DFT results

Crystal & Space group & Functional & Remark & E_form [eV atom⁻¹] & measured \\
\hline
Rh3Ag & P4/mmm & MACE-MPA-0 (machine-learned potential) & - & 0.15 & - \\
KSrCeSbO6 & R3 & r2SCAN+rVV10 & - & -2.71 & - \\
BePd2S3 & I-4m2 & r2SCAN & - & -0.70 & - \\
IrBe & Cmcm & PBE & - & -0.47 & - \\
Cs2MnPtI6 & P-3m1 & PBEsol & doubtful: it includes the strain energy of another functional's geometry & -1.00 & - \\
Mg(OH)2 (magnesium hydroxide) & Pmn21 & r2SCAN+rVV10 & - & -1.85 & Mg(OH)2 (P-3m1): formation enthalpy -924.3 kJ/mol (at 298 K) \\
NiAg3 & P-6m2 & PBE & doubtful: it includes the strain energy of another functional's geometry & 0.19 & - \\
AlB2-type titanium diboride & P6/mmm & SCAN & - & -1.10 & formation enthalpy -77.4 kcal/mol (298 K, oxygen bomb calorimetry) \\
ordered Na2.75Li0.25PO4 & P-421c & r2SCAN & - & -2.38 & - \\
TlTaF6 & R-3 & r2SCAN & - & -3.21 & - \\
BaCeN2 & P63/mmc & r2SCAN & - & -1.28 & - \\
Zr4Al11 & I4/mmm & r2SCAN & - & -0.47 & - \\
MgIn2GeO6 & R3 & r2SCAN & - & -2.04 & - \\
TiNbF8 & Cmmm & r2SCAN & - & -3.42 & - \\
NaCd2AlS4 & I-4 & HSEsol & - & -1.02 & - \\
Tl2Cd3Se4 & Ibam & r2SCAN+rVV10 & - & -0.57 & - \\